Simulation summary

r2SCAN+rVV10 predicts that a film of HfO$_2$(010) [Pbca] on tetragonal WSi$_2$(001) (remark: this method missed its lab check) has a film's through-thickness static dielectric constant κ of 22.6. r²SCAN predicts that Am$_6$NiSi$_2$S$_{14}$ in P3 has a DOS(E$_F$) (with SOC) of 0.48 per eV per atom. HSE06 gives Hg3ZnSe4 in I-42m a heat of formation of -0.5 eV atom⁻¹. r²SCAN gives ZnNi$_9$V$_2$ in P4/mmm a ρλ figure of merit along the worst transport axis of 47.1 ×10⁻¹⁶ Ω m². r²SCAN gives Al$_4$Pd$_2$Sr$_3$ in C2/m a spectral width of the indefinite-permittivity range of 0.00 eV and a mean imaginary part of the interband dielectric function from 800 to 2500 nm of 35. r²SCAN gives LaRh2Al2 in I4/mmm an interband imaginary permittivity ε″ at 3 eV of 12 and an interband imaginary permittivity ε″ at 5 eV of 5.7. HSE06 gives Ag3Cd in Pm-3m (on the lattice of Ag3In) a calculated band gap of 0.0 eV. r2SCAN+rVV10 gives MnPaSi$_2$ in Pnma a largest site-resolved magnetic moment of 2.55 μB, a saturation magnetic polarisation J$_s$ of 0.00 T, a modulus of the electron spin polarization P(E$_F$) of 0.00 % and an energetic preference for ferromagnetism over the lowest-lying alternative ordering of -20 meV per magnetic atom. HSE06 gives In$_2$TaTi$_3$ in P4/mmm a lowest optical-branch frequency at the BZ center (negative for an imaginary mode) of 95.37 cm⁻¹. PET-OMat-S (machine-learned potential) predicts that AgPtMg$_6$ in I4/mmm has a B$_0$ of 51 GPa. r2SCAN + SOC predicts that holes in Ge2TeS2 in Cc has a maximum power factor per unit relaxation time (PF/τ) at room temperature of 10 ×10¹⁰ W/(m K² s), a maximum power factor per unit relaxation time (PF/τ) at 600 K of 24 ×10¹⁰ W/(m K² s) and a maximum power factor per unit relaxation time (PF/τ) at 900 K of 33 ×10¹⁰ W/(m K² s). r2SCAN+U gives TiMnLiO$_4$ in C2/c an electron DOS mass m$_{de}$ of 5.7 mₑ, a conduction-band effective DOS at room temperature of 3.4e+20 cm⁻³, an energy offset of the next same-spin conduction band of 0.32 eV, a m$_h$* of 3.8 mₑ, a m$_{dh}$* of 7.9 mₑ and a 300 K effective density of valence-band states N$_V$ of 5.5e+20 cm⁻³. r2SCAN+rVV10 gives a film of hexagonal SrIn$_2$P$_2$(0001) on hexagonal Ba$_4$Ta$_2$O$_9$(0001) an ideal work of separation (W$_{sep}$) of 0.598 J/m^2, a minimum distance across the interface d$_{min}$ of 2.13 Å and a dipole potential step across the interface of 2.87 eV. r²SCAN gives a neutral O vacancy in BiRe2O6 in C2/c a change in total cell magnetization due to one vacancy of 0.12 μB. r²SCAN gives Ti3AlC2 in P63/mmc an electron-phonon resistivity at 300 K of 17 μΩ cm. Experiment gives Ti3AlC2 (P63/mmc) a resistivity of 35.3 μΩ cm (polycrystal, 300 K). HSE06 predicts that dehydroxylated pyrophyllite (Al2Si4O11) in P-1 has a calculated band gap of 6.1 eV. r²SCAN predicts that simonite HgTlAs$_3$S$_6$ has a conduction-band effective mass 3° off the bc-plane normal of 0.59 mₑ, an electron effective mass in a direction tilted 3 degrees from the c axis of 0.67 mₑ and an electron effective mass along b of 1.2 mₑ. r²SCAN predicts that Nb2RuPtSn2 in I-42d (at 600 K) has a cubic anharmonicity of the forces at classical thermal amplitudes as a percentage of the harmonic term of 18, a percentage contribution of four-phonon processes to the scattering of heat-carrying phonons of 6 and a wave-like tunneling share of κ$_L$ in percent of 5. r2SCAN + SOC gives FeHfSi in P-62m a μ$_{orb}$ of Fe (spins ∥ c) of 0.063 μB. r2SCAN with HSE06 band edges predicts that Nb vacancy in Mg3Nb6O11 in P-3m1 (in the growth that favours it most) has a formation energy (charge +1, Fermi level at VBM) of 2.60 eV. r²SCAN gives Au$_3$Li$_{10}$Ge$_3$Te$_2$ in R3m (remark: the magnetic order is undecided) a net magnetic moment μ of 0.0 μ_B/atom. PBEsol gives SnCuLaS$_3$ in P2$_1$/m a speed of sound (shear waves, polycrystal) of 1.778 km/s and a Debye temperature derived from elastic moduli of 208.8 K. r2SCAN + SOC gives Cu3PSe3S in Cm (remark: The undoped crystal's own electrons and holes change the coefficient by 10 μV/K or more up to 10¹⁹ per cm³ at 600 K and up to 10²⁰ at 900 K, and the second set's often at heavier doping and lower temperature too. Those values, of which some even have their sign reversed, hang on the gap, and on giving electrons and holes the same relaxation time. r2SCAN usually makes a gap too narrow. HSE06 gives these bands a gap of 1.10 eV) a thermoelectric power of the undoped crystal along its least conducting principal axis at room temperature of -335 uV/K, a thermoelectric power of the undoped crystal along its least conducting principal axis at 600 K of -99 uV/K and a thermoelectric power of the undoped crystal along its least conducting principal axis at 900 K of 13 uV/K. HSE06 predicts that the (110) face of Mg$_2$TeSe in I-42d (top layer Mg, then TeSe, from the bulk band edges) has a surface ionization energy of 6.5 eV.